At the HSEsol level, Mg2SrAs2 [I4/mmm, no. 139] shows a formation energy of -1.0 eV per atom. According to r2SCAN+rVV10, Au2SrS2 [I41/amd, no. 141] has a formation energy of -1.0 eV per atom. According to DFT-r2SCAN, TaTiHfB6 [P63/mmc, no. 194] has a formation energy of -1.0 eV per atom. According to MACE-MPA-0 (machine-learned potential), NbRuNiAl [P4mm] has a formation energy of -0.4 eV per atom. At the DFT-PBE level, Al3P2N [P3m1, no. 156] shows a formation energy of -0.7 eV per atom. At the r2SCAN+U level, Mn23NaO48 [Cmmm, no. 65] shows a formation energy of -1.7 eV per atom. At the DFT-r2SCAN level, FeCaON [C2, no. 5] shows a formation energy of -1.4 eV per atom. According to r2SCAN+rVV10, AgCrTe2 [R3m] has a formation energy of -0.3 eV per atom. At the DFT-r2SCAN level, PbScNa [Pnma, no. 62] shows a formation energy of -0.3 eV per atom. At the DFT-r2SCAN level, RuRbO2 [I-42d, no. 122] shows a formation energy of -1.0 eV per atom. According to DFT-r2SCAN, Na2AgFeF6 [P21/c] has a formation energy of -2.5 eV per atom. At the DFT-r2SCAN level, Pd5Tl2Se6 [R-3m, no. 166] shows a formation energy of -0.4 eV per atom. According to DFT-PBEsol, Zr2NbCN2 [I4mm, no. 107] has a formation energy of -1.4 eV per atom. At the DFT-r2SCAN level, AlCo4Mn3 [Im-3m, no. 229] shows a formation energy of -0.2 eV per atom. According to DFT-r2SCAN, LiHB2O4 [Pc, no. 7] has a formation energy of -2.3 eV per atom. At the DFT-PBE level, Ni12DyB6 [R-3m, no. 166] shows a formation energy of -0.4 eV per atom. At the DFT-r2SCAN level, Ru3FeScSi3 [R-3m, no. 166] shows a formation energy of -0.6 eV per atom. At the DFT-r2SCAN level, AuLiAs2I8 [P-1, no. 2] shows a formation energy of -0.4 eV per atom. According to DFT-r2SCAN, ZnSnO2 [I-42d, no. 122] has a formation energy of -1.2 eV per atom. According to DFT-r2SCAN, CuPtLiSi [F-43m, no. 216] has a formation energy of -0.5 eV per atom. According to DFT-r2SCAN, BiPd4Ac3 [Pmmm, no. 47] has a formation energy of -0.9 eV per atom. At the r2SCAN+rVV10 level, Nb4NiB [P4/mcc] shows a formation energy of -0.3 eV per atom. According to HSE06+D3, AgYBaTe3 [Cmcm, no. 63] has a formation energy of -1.5 eV per atom. According to DFT-r2SCAN, NiCoSi2 [P4/mmm, no. 123] has a formation energy of -0.3 eV per atom. At the DFT-r2SCAN level, Al7Mg3Ce2C8 [P3m1, no. 156] shows a formation energy of -0.2 eV per atom. According to DFT-r2SCAN, GaAuLa [Imm2, no. 44] has a formation energy of -0.9 eV per atom. At the DFT-r2SCAN level, Mg2InS2Br3 [C2/m] shows a formation energy of -1.4 eV per atom. According to DFT-r2SCAN, hexagonal lanthanum oxysulphide has a formation energy of -3.5 eV per atom. In experiments on La2O2S (P-3m1), the formation enthalpy is -1724 kJ/mol, or -3.573 eV/atom (powder, average of compiled experimental values). At the r2SCAN+rVV10 level, CsSb2O3Br [R3m, no. 160] shows a formation energy of -1.6 eV per atom. According to DFT-PBE, Ni4CaB [P6/mmm, no. 191] has a formation energy of -0.3 eV per atom. According to r2SCAN+rVV10, Nb4O9I2 [Imm2] has a formation energy of -2.5 eV per atom. According to DFT-r2SCAN, AgNiSe2O6 [P21/c, no. 14] has a formation energy of -0.8 eV per atom.